{"compound": "BN", "space_group": "F-43m, no. 216", "system": "biaxially strained by -3% in the (110) plane", "method": "WC", "electron effective mass m* [m_e]": 0.38}
{"compound": "CuZnSiB3S8", "space_group": "P-4, no. 81", "method": "DFT-r2SCAN", "heat of formation [eV atom⁻¹]": -0.6}
{"compound": "AuCl", "space_group": "P4_2/ncm, no. 138", "method": "DFT-r2SCAN", "hole effective mass in the heaviest direction [m_e]": 21.98, "vertical energy spacing from the valence band edge to the next band below [eV]": 0.00, "smallest vertical gap to the next band up among states near the conduction band edge [eV]": 0.54, "smallest energy separation to the next band among states near the valence band maximum [eV]": 0.00, "average in-plane hole effective mass (r2SCAN) [m_e]": 0.50}
{"compound": "Fe5Ti3O14", "space_group": "Cm, no. 8", "method": "r2SCAN+U", "mass density [g/cc]": 4.30, "energy relative to competing phases [meV atom⁻¹]": 55}
{"compound": "NiSiP", "space_group": "P21/c", "method": "DFT-PBE", "heat of formation [eV atom⁻¹]": -0.4}
{"compound": "LiBaP7", "space_group": "P-1, no. 2", "method": "DFT-HSE06", "calculated minimum direct band gap [eV]": 2.72}
{"compound": "CdNi2O3", "space_group": "P-3m1", "method": "r2SCAN+U", "largest local moment [μ_B]": 1.68, "magnetization [T]": 0.00, "ferromagnetic stabilization energy relative to the lowest competing magnetic order [meV per magnetic atom]": -75}
{"compound": "BeMnO2", "space_group": "P-4m2, no. 115", "system": "compare: mixture", "method": "PBE against the same mixture", "PBE energy relative to the mixture of competing phases [meV atom⁻¹]": 24}
{"compound": "Co2ZrSi2", "space_group": "I4/mmm, no. 139", "method": "DFT (LDA)", "atomic volume [Å³/atom]": 13}
{"compound": "alpha-Ca3Al2N4", "method": "DFT-r2SCAN", "calculated Kane parameter Ep for the transition across the lowest direct bandgap [eV]": 0.69}
{"compound": "SrBi2Al2O7", "space_group": "I4/mmm, no. 139", "method": "DFT-r2SCAN", "heat of formation [eV atom⁻¹]": -2.4}
{"compound": "Cs2TcBr5", "space_group": "P4/mmm, no. 123", "method": "DFT-HSE06", "calculated minimum direct band gap [eV]": 2.05}
{"compound": "hexagonal-diamond Ge", "method": "DFT-PBEsol", "Hill shear modulus [GPa]": 46.12, "E_Hill [GPa]": 112.2, "elastic modulus C11 [GPa]": 132.6, "elastic modulus C12 [GPa]": 37.23, "elastic modulus C13 [GPa]": 25.39, "elastic modulus C33 [GPa]": 153.5, "measured": "Ge (Fd-3m): shear modulus 54.5 GPa (isotropic aggregate from single-crystal data), Young's modulus 133 GPa (polycrystal, 298 K)"}
{"compound": "Ga2Al2P3Sb", "space_group": "R3m", "method": "DFT (LDA)", "lattice parameter a [Å]": 3.949, "unit cell dimension c [Å]": 38.83}
{"compound": "CuGaTeI", "space_group": "P3m1", "method": "r2SCAN+rVV10", "mass density [g/cc]": 5.69, "energy relative to competing phases [meV atom⁻¹]": 72, "energy of cohesion [eV atom⁻¹]": 3.08}
{"compound": "NaS4I", "space_group": "I4_1/amd, no. 141", "method": "MACE-MPA-0 (machine-learned potential)", "lowest ω_opt(Γ) (< 0 if imaginary) [1/cm]": -146.8}
{"compound": "rutile-type RuO2", "method": "DFT-PBEsol", "ρλ figure of merit for c-axis transport [10⁻¹⁶ Ω m²]": 10.99}
{"compound": "NiRuSbO6", "space_group": "P-42_1m, no. 113", "method": "r2SCAN+U", "largest local moment [μ_B]": 1.67, "magnetization [T]": 0.00, "magnitude of the spin polarization at the Fermi level [%]": 0.0, "ferromagnetic stabilization energy relative to the lowest competing magnetic order [meV per magnetic atom]": -39}
{"compound": "ZrGeTe4", "space_group": "Cmc2_1, no. 36", "method": "r2SCAN+rVV10", "static dielectric constant κ": 17}
{"compound": "Sr2ZrSnO6", "space_group": "P4/m, no. 83", "system": "(001) biaxial strain, ε∥ = +2%, ε⊥ = 0", "method": "DFT-PBEsol", "directionally averaged hole effective mass (harmonic mean) [m_e]": 1.183, "E_strained − E_unstrained [meV atom⁻¹]": 11.03, "average of the two in-plane principal stresses (tension taken as positive) [GPa]": 6.444}
{"compound": "La2Os2Cl", "space_group": "P-6m2, no. 187", "method": "DFT-r2SCAN", "mass density [g/cc]": 8.67, "energy of cohesion [eV atom⁻¹]": 5.98, "total DOS at the Fermi energy [per eV per atom]": 1.10}
{"compound": "La2Te", "space_group": "P4/nmm", "method": "r2SCAN+rVV10", "heat of formation [eV atom⁻¹]": -1.2}
{"compound": "wurtzite GaP", "space_group": "P63mc", "method": "PET-MAD-S 1.6+D3(BJ) (machine-learned potential)", "atomic volume [Å³/atom]": 20, "measured": "GaP (F-43m): volume 20.24 Å³/atom (diffraction)"}
{"compound": "FeNiP4", "space_group": "P2_1, no. 4", "method": "r2SCAN+rVV10", "heat of formation [eV atom⁻¹]": -0.4}